{"compound": "C8H22I6N2Pb", "space_group": "P2_1/c", "method": "r2SCAN+rVV10", "valence band DOS mass [mₑ]": 1.0, "300 K effective density of valence-band states NV [cm^-3]": 2.6e+19, "energy separation between the two highest valence bands [eV]": 0.31}
{"compound": "rhombohedral LiTaO3 (11-20) deposited on rhombohedral LaAlO3 (11-20)", "method": "r2SCAN+rVV10 with HSE06 band edges", "valence band discontinuity ΔEv (positive if higher in LiTaO3) [eV]": -0.435, "conduction band discontinuity ΔEc (positive if higher in LiTaO3) [eV]": -0.435}
{"compound": "KPdScCl6", "space_group": "P312", "method": "r2SCAN+rVV10", "formation energy relative to the convex hull [meV per atom]": 45, "atomisation energy per atom [eV per atom]": 3.78, "ρ_calc [g/cm^3]": 2.73}
{"compound": "Tl2PdBr2Cl2", "space_group": "Cmmm", "method": "r2SCAN+rVV10", "CBM effective mass [mₑ]": 0.75}
{"compound": "TiTaBi", "space_group": "P4/nmm", "method": "DFT-r2SCAN", "E_form [eV per atom]": 0.08}
{"compound": "LaRhIr2Ga4", "space_group": "R-3m", "method": "DFT-r2SCAN", "electron occupation of the 5d subshell per lanthanum atom": 2.1, "occupied La 5d band center relative to the Fermi level [eV]": -2.12, "electron occupation of the 4f subshell per lanthanum atom": 0.1, "occupied La 4f band center relative to the Fermi level [eV]": -1.54, "electron occupation of the 4d subshell per rhodium atom": 8.4, "occupied Rh 4d band center relative to the Fermi level [eV]": -2.90}
{"compound": "CaRh2GaGe", "space_group": "I4mm", "system": "(100) facet, 8.3 Å thick layer", "method": "MACE-MPA-0 (machine-learned potential)", "E_surf [J/m2]": 1.26}
{"compound": "Ti2Pd2InSb", "space_group": "I-42d", "system": "absolute temperature 300 K", "method": "DFT-r2SCAN", "frequency at 50% cumulative lattice thermal conductivity [1/cm]": 51, "frequency at 90% cumulative lattice thermal conductivity [1/cm]": 106}
{"compound": "CrB-type VB", "space_group": "Cmcm", "method": "DFT (LDA)", "atomic volume [Å³ per atom]": 8.7, "experiment": "volume 9.16 Å³/atom (295 K, diffraction)"}
{"compound": "LaRhGa2", "space_group": "Cmmm", "method": "DFT-r2SCAN", "unscreened Drude plasma energy [eV]": 4.40, "lowest of the three principal unscreened plasma energies [eV]": 2.94, "lowest plasmon energy [eV]": 13.07, "localised surface plasmon Q factor (−ε1/ε2) for 633 nm light": 0.22, "solar absorptance of an opaque sample [%]": 40, "daylight transmission at 10 nm thickness [%]": 34}
{"compound": "FeTh2S5", "space_group": "C2/c", "system": "absolute temperature 600 K", "method": "DFT-r2SCAN", "κph ∥ a [W m-1 K-1]": 1.1, "lattice contribution to the b-axis thermal conductivity [W m-1 K-1]": 0.93, "lattice thermal conductivity κl in the c direction [W m-1 K-1]": 1.2}
{"compound": "K2SrNi(NO2)6", "space_group": "Fm-3", "method": "r2SCAN+U", "maximum nitrogen nuclear quadrupole resonance (NQR) frequency [MHz]": 4.12, "EFG tensor eigenvalue Vzz for O [×10²¹ V/m²]": -20.1, "oxygen electric field gradient (EFG) asymmetry parameter": 0.57, "magnitude of CQ(O) [MHz]": 12.5, "maximum oxygen nuclear quadrupole resonance (NQR) frequency [MHz]": 3.54}
{"compound": "anatase-type SnO2", "space_group": "I41/amd", "method": "DFT (LDA)", "energy relative to the Cc phase [meV per atom]": -371.4}
{"compound": "NiAuS2", "space_group": "P63/mmc", "method": "DFT-r2SCAN", "intraband plasma frequency [eV]": 2.41, "root mean square (RMS) electron velocity on the Fermi surface [×10⁵ m/s]": 3.11, "figure of merit ρ0λ [×10⁻¹⁶ Ω m²]": 31.4, "lowest Drude plasma frequency [eV]": 0.80, "largest principal plasma frequency [eV]": 2.89, "electrical resistivity times electron mean free path (ρ·λ) for transport along the best axis [×10⁻¹⁶ Ω m²]": 21.9}
{"compound": "Sr2RhSbO6", "space_group": "P2_1/c", "system": "(10-1) facet, terminated by 2 O over O, from the bulk band edges", "method": "DFT-HSE06", "surface electron affinity [eV]": 3.89}
{"compound": "La2BiSb4", "space_group": "P-4m2", "method": "r2SCAN+rVV10", "mean Bader effective charge QB of La [e]": 1.48, "mean Bader effective charge QB of Bi [e]": 0.15, "mean Bader effective charge QB of Sb [e]": -0.78}
{"compound": "Sc4PtGa3", "space_group": "Amm2", "system": "(211) surface", "method": "DFT-r2SCAN", "E_surf [J/m2]": 1.26}
{"compound": "Cu3MoS4", "space_group": "P-43m", "method": "DFT-r2SCAN", "magnetisation μ0M [T]": 0.072, "spin polarization at EF [%]": 100}
{"compound": "RbLiReCl6", "space_group": "P-31c", "method": "r2SCAN+rVV10", "mean local plus induced spin moment per Re atom [Bohr magnetons]": 3}
{"compound": "SrCa3O4", "space_group": "R-3m", "method": "DFT-r2SCAN", "ρ_calc [g/cm^3]": 3.87, "decomposition energy (negative if stable) [meV per atom]": 21, "atomisation energy per atom [eV per atom]": 5.56}
{"compound": "Sc6Ge2SiTe3", "space_group": "C2/m", "method": "DFT-r2SCAN", "imaginary part of the interband dielectric function at 0.5 eV": 4.4, "imaginary part of the interband dielectric function at 0.75 eV": 8.9, "imaginary part of the interband dielectric function at 1 eV": 15, "imaginary part of the interband dielectric function at 1.25 eV": 19, "imaginary part of the interband dielectric function at 1.5 eV": 19, "imaginary part of the interband dielectric function at 2 eV": 14}
{"compound": "C8H6Cl2O2", "space_group": "P-1", "method": "r2SCAN+rVV10", "atomic volume [Å³ per atom]": 10.9, "experiment": "volume 11.51 Å³/atom (150 K, diffraction)"}
{"compound": "Pb5SnTe6", "space_group": "C2/m", "system": "+2.25% biaxial strain in (100), no Poisson relaxation", "method": "DFT-HSE06", "theoretical Eg^dir [eV]": 0.955}
{"compound": "Bi2Sn2Te2Se3", "space_group": "P-3m1", "system": "(0001) facet", "method": "r2SCAN+rVV10", "E_vac − E_VBM [eV]": 5.10}
{"compound": "CaRuAsF", "space_group": "P4/nmm", "method": "DFT-r2SCAN", "remark": "metallic, and in good metals electrons carry most of the heat", "electronic heat conductivity λe at 300 K by the Wiedemann–Franz–Lorenz law [W m-1 K-1]": 25, "bulk modulus divided by modulus of rigidity": 1.98, "longitudinal sound velocity vL [km/s]": 5.06, "transverse sound velocity [km/s]": 2.78, "mean sound speed [km/s]": 3.10, "TD [K]": 362, "minimum lattice thermal conductivity [W m-1 K-1]": 0.91}
{"compound": "CsBi", "space_group": "P2_1/c", "method": "r2SCAN shifted to the HSE06 gap+SOC", "theoretical optical absorption onset relative to Eg [eV]": 0.01, "α_dir(589 nm) [per μm]": 31, "ideal solar cell efficiency for a 0.5 μm thick absorber with direct absorption only [%]": 20.0}
{"compound": "La5AuTe4", "space_group": "I4/m", "system": "(110) facet", "method": "DFT-r2SCAN", "E_surf [J/m2]": 0.64}
{"compound": "C8H15N3O2S", "space_group": "P-1", "method": "r2SCAN+rVV10", "electron occupation of the 2p subshell per nitrogen atom": 3.7, "occupied N 2p band center relative to the valence band maximum [eV]": -7.02, "electron occupation of the 3p subshell per sulfur atom": 4.4, "occupied S 3p band center relative to the valence band maximum [eV]": -1.36}
{"compound": "VCoIr6", "space_group": "P4/mmm", "system": "193Ir Mössbauer resonance", "method": "DFT-r2SCAN", "mean isomer shift δ with respect to metallic iridium [mm/s]": 0.57}
{"compound": "FeCoGaSi", "space_group": "F-43m", "system": "(110) facet, 3.9 Å thick layer", "method": "PET-OMat-S (machine-learned potential)", "E_surf [J/m2]": 1.35}
{"compound": "Ni2PdAl3", "space_group": "P4/mmm", "method": "DFT-r2SCAN", "remark": "metallic, and in good metals electrons carry most of the heat", "Wiedemann–Franz estimate of the electron thermal conductivity in PBEsol at 300 K [W m-1 K-1]": 97, "bulk modulus divided by modulus of rigidity": 2.36, "longitudinal sound velocity vL [km/s]": 6.39, "transverse sound velocity [km/s]": 3.33, "mean sound speed [km/s]": 3.72, "TD [K]": 477, "minimum lattice thermal conductivity [W m-1 K-1]": 1.3}
{"compound": "LaMg4Ni2", "space_group": "P42/mnm", "method": "DFT-r2SCAN", "worst-axis resistivity scaling figure of merit ρ0 × λ [×10⁻¹⁶ Ω m²]": 24.0}